With r2SCAN+rVV10, we obtain for Cmcm ScSi(010) on P4mm BaTiO3(110) (remark: this method failed a lab check: work of separation) a work of separation W_sep of 1.57 J m-2.

With DFT (LDA), we obtain for Nb3W (#225) (remark: without LO-TO splitting) a highest optical phonon frequency at Γ of 242 cm⁻¹.

Calculations on spinel TiS2 with rSCAN yield an atomic volume of 19.6 A^3/atom. As measured, TiS2 (C2/m) has a volume of 39.12 Å³/atom (diffraction).

Calculations on Mg2Ga3CrS8 (#166) with DFT (r2SCAN) yield a C11 of 143 GPa, a C12 of 59.4 GPa, a C13 of 48.3 GPa, a C33 of 155 GPa, a C44 of 30.1 GPa and a C14 of 17.5 GPa.

With r2SCAN+DMFT at 600 K with a fixed double counting, paramagnetic, we obtain for Fe2Rh3Si (#164) (double counting: fixed, bands: r2scan, kelvin: 600) a charge gap of the paramagnetic DMFT solution of 0.0 eV, a largest long-lived local moment of the paramagnet along a single axis from dynamical mean-field theory of 2.80 μB and a highest DMFT-calculated instantaneous local moment along the quantization axis of 2.96 μB.

With DFT (r2SCAN), we obtain for Cu2HgPbS3Se (#8) a density of states N(E) averaged over approximately E_F ± 0.4 eV of 0.340 states/eV per atom.

Calculations on Co3(PO4)4 (#14) with r2SCAN+U yield a distance to the convex hull of 183 meV atom⁻¹ and a mass per unit volume of 3.07 g cm⁻³.

Calculations on CuSc2O (#160) (+1.5% equibiaxial strain in (0001)) with DFT (PBEsol) yield an atomic volume of 14.4 A^3/atom.

With DFT (r2SCAN), we obtain for Li2PbGeS4 (I-42m) a high-frequency dielectric constant ε_∞ (r2SCAN) of 6.70.

With DFT (r2SCAN), we obtain for Li3Zn2Sn4 (P63/mmc) a reflectance at 450 nm of 52 %, a reflectance at 550 nm of 52 %, a reflectance at 633 nm of 44 % and a reflectance at 650 nm of 43 %.

With r2SCAN+rVV10, we obtain for AgCu2SbS4 (I-4) (temperature: 300) (remark: without scattering by electrons) a maximum directional lattice thermal conductivity at 300 K from the Boltzmann transport equation with r2SCAN of 1.72 W m⁻¹ K⁻¹, an average LTC at 300 K excluding isotope scattering, from r2SCAN Boltzmann transport calculations of 1.68 W m⁻¹ K⁻¹, a κ_L along a at 300 K (BTE, r2SCAN) of 1.72 W m⁻¹ K⁻¹, a lattice contribution to the thermal conductivity along b at 300 K (Boltzmann transport, r2SCAN meta-GGA) of 1.72 W m⁻¹ K⁻¹ and a c-axis lattice thermal conductivity at 300 K from the Boltzmann transport equation with r2SCAN of 1.59 W m⁻¹ K⁻¹.

With PET-OMat-S+D3(BJ) (machine-learned potential), we obtain for KHCl2 (#166) an E_f of -1.47 eV per atom.